Simulation summary

According to r2SCAN, Sc12In3Ga (space group P4/mmm) has a Ga magnetic moment of -0.09 μB.

At the r2SCAN level, tetragonal TaW3 (space group #123) shows a L* of 78, an a* of 3, a CIE b* of 2 and a C*ab of 3.

According to MACE-MPA-0 (machine-learned potential), dhcp Pd (space group P63/mmc) (+1.6% uniaxial strain along [11-20]) has an average volume per atom of 15.6 Å3/atom. Experiment gives unstrained Pd (Fm-3m) a volume of 14.75 Å³/atom (diffraction).

According to r2SCAN, CaAlSiH (space group P3m1) has a net magnetization of 0.00 Bohr magnetons per atom.

According to r2SCAN, monoclinic MgZn2InGaO6 (space group #6) (biaxially strained by +1.5% in the (001) plane, cell otherwise fixed) has a direction-averaged hole mass mh (harmonic mean) of 1.002 m_e, an energy relative to the unstrained structure of 6.043 meV per atom and a ⟨σ∥⟩ (tension positive) of 5.478 GPa.

According to r2SCAN, orthorhombic Ca2NbO3N (space group #36) has a √⟨u²⟩ per Cartesian component for Ca at 0 K of 0.047 angstrom, a √⟨u²⟩ per Cartesian component for Nb at 0 K of 0.032 angstrom, a √⟨u²⟩ per Cartesian component for O at 0 K of 0.057 angstrom and a √⟨u²⟩ per Cartesian component for N at 0 K of 0.057 angstrom.

According to HSE06, Mg on C's site next to O on C's site in C (space group Fd-3m) has a pairing energy for p-type limit, EF = Ev (positive if bound) of 3.87 eV, a pairing energy for EF = Ev + Eg/2 (positive if bound) of 5.74 eV, a pairing energy for n-type limit, EF = Ec (positive if bound) of 3.40 eV and a pairing energy for neutral defects (positive if bound) of 5.80 eV.

According to rev-vdW-DF2, ScClIBr (space group C2) has a theoretical band gap of 2.15 eV.

According to PBEsol, a neutral Li interstitial in GeS2O8 (space group C2/m) (33-atom cell) has a total spin magnetic moment of the cell of 1 μB and a highest spin moment of any atom of 0.689 μB.

According to r2SCAN, hexagonal Dy3Ru4Al12 (space group #194) has a Dy 5d projected DOS at the Fermi level (states/eV per Dy atom) of 0.59, a Ru 4d projected DOS at the Fermi level (states/eV per Ru atom) of 0.55 and an Al 3p projected DOS at the Fermi level (states/eV per Al atom) of 0.23.

According to r2SCAN, tetragonal La2AgAu3In4 (space group #115) has a reflectance trough wavelength of 480 nm and a reflectance at the dip of 42 %.

According to r2SCAN, LaNiAl (space group C2/m) (remark: metallic, and in good metals electrons carry most of the heat) has a Wiedemann–Franz estimate of κe at T = 300 K of 17 W/(m·K), a Pugh ratio (K/G) of 2.02, a speed of longitudinal sound waves of 4.36 km/s, a transverse sound velocity of 2.38 km/s, a Debye-averaged speed of sound of 2.65 km/s, a Debye temperature of 287 K and a minimum lattice thermal conductivity of 0.67 W/(m·K). Experiment gives LaNiAl (phase not stated) a Debye temperature of 228 K (calorimetric, heat capacity).

At the HSE06+SOC level, holes in orthorhombic TlF (space group #57) shows a thermopower S with 1e+18 carriers/cm³ at 600 K of 813 μV K⁻¹, a thermopower S with 1e+19 carriers/cm³ at 600 K of 615 μV K⁻¹, a thermopower S with 1e+20 carriers/cm³ at 600 K of 417 μV K⁻¹ and a thermopower S with 1e+21 carriers/cm³ at 600 K of 228 μV K⁻¹.

At the r2SCAN level, CaLaInGa (space group F-43m) shows a real part of the relative permittivity at 633 nm of -2.1 and an imaginary part of the dielectric function at 633 nm of 31.

At the r2SCAN level, monoclinic KHoW2O8 shows a Fröhlich coupling constant α for electrons of 5.38, a polaron binding energy E_pol (electron) of 363 meV, an αh of 7.12 and an averaged LO-phonon energy ELO of 62 meV.

According to r2SCAN+rVV10, SiO2(100) (P4_12_12) with a cubic CsF(100) overlayer has a closest atomic contact across the interface of 1.62 angstrom.